DFT results

crystal  space group  case  functional  remark  result  experiment
amorphous lanthanum hafnium oxide (Hf/(La+Hf) = 0.17)  -  -  r2SCAN+rVV10  a learned potential made the glass  ε_∞ 4.39; ε_static 27.1  -
hexagonal YRh3SiB  #187  -  DFT-r2SCAN  -  plasma energy ħω_p 4.69 eV; √⟨v_F²⟩ 6.38 ×10⁵ m/s; ρ_0λ product 15.8 ×10⁻¹⁶ Ω m²; smallest intraband plasma frequency 2.79 eV; max. plasma freq. 7.11 eV; ρλ product along the best axis 7.74 ×10⁻¹⁶ Ω m²  -
trigonal BaCa2Te3  #164  -  r2SCAN+rVV10  -  maximum phonon wavenumber 214 cm^-1; ⟨ω_ph⟩ 110 cm^-1; first-moment Debye temperature 211 K; width of the largest phonon bandgap 0 cm^-1; zero-point energy 20.5 meV/atom; specific heat at constant volume at 298 K 0.243 J g⁻¹ K⁻¹  -
monoclinic MgZn5S2Se4  #8  -  DFT-r2SCAN  -  effective mass of electrons 0.16 m0  -
tetragonal Ta3Nb2Rh  #123  -  r2SCAN+SOC  -  DOS within ~0.2 eV of E_F 0.797 states/eV per atom  -
tetragonal Nb3Au2  #139  -  DFT-r2SCAN  -  electronic density of states at the Fermi level N(E_F) 0.58 per eV per atom  -
VFe6Ge  P4/mmm  -  DFT-r2SCAN  -  μ_0M_s 1.54 T; spin polarisation at the Fermi level -54 %  -
Ru2Si/N-terminated diamond (100)  -  -  r2SCAN with HSE06 band edges  this method failed its lab check  Φ_Bn 2.79 eV; Φ_Bp 2.50 eV  -
monoclinic Ru2SiO7  #3  -  r2SCAN+rVV10  -  max. atomic moment 1.07 μB; μ_0M_s 0.00 T  -
2H-tungsten(IV) telluride  -  Te-site O, at the chemical potential limit most favorable to the defect  r2SCAN+rVV10 with HSE06 band edges  -  ΔE_f(q = 0) with the Fermi energy at the VBM 1.25 eV  -
V5MoSb2  P-4m2  -  DFT-r2SCAN  -  bulk resistivity times mean free path along the axis where the product is largest 20.5 ×10⁻¹⁶ Ω m²  -
rhombohedral Mg3La2O6  #160  -  evGW@r2SCAN  -  calculated smallest direct gap 3.792 eV  -
trigonal Y3PdAg2  #164  -  DFT-PBEsol  -  V/N 22 Å^3/atom  -
monoclinic tetraphosphorus nonasulfide (P4S9)  #14  [100] axis strained uniaxially by -2%  r2SCAN+D3(BJ)  -  unit-cell parameter a 8.361 Å; length of lattice vector b 12.81 Å; cell parameter along the c axis 13.09 Å; ρ_calc 2.131 g/cm³; mean nearest-neighbour distance 2.014 Å; minimum first-shell distance around S 1.911 Å  P4S9 (P21/c): b = 12.637, c = 13.166 Å (X-ray diffraction, on the paper's own axes); unstrained P4S9 (phase not stated): density 2.08 g/cm³
monoclinic C18H10Cl2O2Te2  #14  -  r2SCAN+D3(BJ)  -  direction-averaged hole mass m_h (harmonic mean) 3.031 m0  -
orthorhombic TaMnFe  #74  -  DFT-r2SCAN  -  total DOS at the Fermi energy calculated with SOC 0.55 per eV per atom; atomisation energy per atom including spin-orbit effects 5.21 eV per atom  -
tetragonal FeRhGe  #129  -  DFT-r2SCAN  -  total magnetic moment per atom 0.0 μ_B/atom  -
tetragonal Sc5SiSe4  #87  -  DFT-r2SCAN  -  intermediate principal plasma energy normalized to the largest 0.78; fraction of incident solar radiation absorbed by a flat surface 56 %; visible light transmittance of a film 10 nm thick 48 %; Q_LSP (−ε′/ε″) at 633 nm 0.00; R(633 nm) 26 %; reflectance difference between polarizations at 633 nm 8 points  -
trigonal TlLa2I2  #164  -  r2SCAN+rVV10  -  V/N 39 Å^3/atom  -
monoclinic Mg2Rh2Ge3  #12  -  DFT-r2SCAN  -  single-crystal elastic constant C46 -2.6 GPa  -
IrTe8I5  P-1  -  r2SCAN+rVV10  -  m_e* at 23° from a 0.19 m0; conduction-band effective mass at 6° from [1−11] 1.0 m0; conduction-band effective mass at 17° from [011] 3.0 m0  -
monoclinic VZnBr4  #12  fixed VCdBr4 cell  r2SCAN+D3(BJ)  -  lowest Γ-point phonon frequency excluding acoustic modes (imaginary reported as negative) 64.33 cm^-1  -
orthorhombic Ta3V2Pd  #65  -  DFT-HSE06  -  calculated electronic band gap 0.0 eV  -
trigonal SrSnTeO6  #149  Sr-site Li  r2SCAN with HSE06 band edges  further charges may be stable  acceptor ionization energy (0/-) 1.43 eV; charge-state transition level (0/-) under the CBM 3.17 eV  -